Calculated properties

ordered Sr0.5Ca0.5Ni [Amm2, No. 38]
functional: DFT-r2SCAN
distance between nearest nickel atoms: 2.25 Å
minimum Ca–Ni interatomic distance: 2.84 Å
minimum Sr–Ni interatomic distance: 3.02 Å

fcc Pt(111) contact on orthorhombic BaSiO3(001), fit 2
functional: r2SCAN+rVV10 with HSE06 band edges
remark: this method failed a lab check: a barrier's change between two metals on one substrate
electron barrier height: 3.25 eV
hole barrier height: 3.21 eV

SrBiBS4 [C2/m], electrons
functional: r2SCAN+SOC
maximum PF/τ at 300 K: 22 ×10¹⁰ W/(m K² s)
maximum PF/τ at 600 K: 42 ×10¹⁰ W/(m K² s)
maximum PF/τ at 900 K: 60 ×10¹⁰ W/(m K² s)

Au1 Ba1 Ca1 Si3 [Fmmm, No. 69]
functional: DFT-r2SCAN
ρλ along the worst axis: 127 ×10⁻¹⁶ Ω m²

Ag2 Cs3 P2 Rb1 [Pm, No. 6]
functional: DFT-HSE06
calculated VBM–CBM gap: 1.59 eV

Ag1 Co3 H2 O12 P3 [C2/c, No. 15]
functional: r2SCAN+U
volume per atom: 10.3 Å^3/atom
measured: volume = 10.46 Å³/atom (293 K, diffraction)

La2CuN [Cmcm]
functional: DFT-r2SCAN
elastic constant C44: 34.0 GPa
elastic constant C55: 35.9 GPa
elastic constant C66: 23.3 GPa

F6 Sr1 Zn2 [P-31m, No. 162], -2% uniaxial strain along [1-100]
functional: DFT-r2SCAN
E(ε) − E(0): 1.060 meV atom⁻¹
uniaxial stress (tension positive): -1.192 GPa

Ag2RuF8 [C2/m]
functional: DFT-r2SCAN
average on-site force constant of Ag: 112 N/m
average on-site force constant of Ru: 809 N/m
average on-site force constant of F: 126 N/m

As2 Cd1 Cs1 In1 [C2/m, No. 12]
functional: DFT-r2SCAN
bandgap (r2SCAN, SOC not included): 0.63 eV

Cu1 O6 Se2 Tl2 [C2/m, No. 12]
functional: r2SCAN+U+rVV10
calculated smallest direct band-gap energy E_g,dir: 1.61 eV
calculated band gap in the presence of spin-orbit coupling: 1.58 eV

Ge1 Nb1 Sc1 [P4/nmm, No. 129]
functional: DFT-r2SCAN
absolute value of the nuclear quadrupole coupling constant of niobium: 8.96 MHz
highest-frequency Nb NQR line: 1.49 MHz
principal component of the electric field gradient at the germanium site: -2.51 ×10²¹ V/m²
EFG asymmetry (Ge): 0.00
absolute value of the nuclear quadrupole coupling constant of germanium: 11.9 MHz
highest-frequency Ge NQR line: 1.98 MHz

Cd1 Hg1 S1 Se1 [R3m, No. 160], free holes
functional: r2SCAN+SOC
remark: The undoped crystal's own electrons and holes change the coefficient by 10 μV/K or more up to 10¹⁸ per cm³ at 300 K, up to 10¹⁹ at 600 K and up to 10²⁰ at 900 K, and the second set's often at heavier doping and lower temperature too. Those values, of which some even have their sign reversed, hang on the gap, and on giving electrons and holes the same relaxation time. r2SCAN usually makes a gap too narrow. HSE06 gives these bands a gap of 0.58 eV
thermoelectric power (TEP) at 600 K with doping of 1e+18 per cubic centimetre: -94 μV K⁻¹
thermoelectric power (TEP) at 600 K with doping of 1e+19 per cubic centimetre: 227 μV K⁻¹
thermoelectric power (TEP) at 600 K with doping of 1e+20 per cubic centimetre: 215 μV K⁻¹
thermoelectric power (TEP) at 600 K with doping of 1e+21 per cubic centimetre: 87 μV K⁻¹

Ag1 F6 Rb2 Rh1 [Fm-3m, No. 225]
functional: DFT-r2SCAN
electron effective mass m*: 1.00 m₀

As1 Ga2 Hf4 Ni4 Sb1 [I-42m, No. 121]
functional: Meep, on r2SCAN with the gap of HSE06
wire grid polarizer contrast ratio at 365 nm: 58.3 dB
transmittance of the wire-grid polariser at a wavelength of 365 nm: 57 %

Mg3 Ni1 O4 [Cmmm, No. 65], at 600 K
functional: r2SCAN+U
phononic part of the thermal conductivity: 15 W/(m·K)
κ_L (isotopically pure): 15 W/(m·K)
lattice thermal conductivity at a grain size of 100 nm: 9.0 W/(m·K)
lattice heat diffusivity: 3.5 mm²/s
isochoric heat capacity Cv: 4.16 MJ/(m³ K)
heat-capacity-weighted anharmonic linewidth-to-frequency ratio in percent: 2.3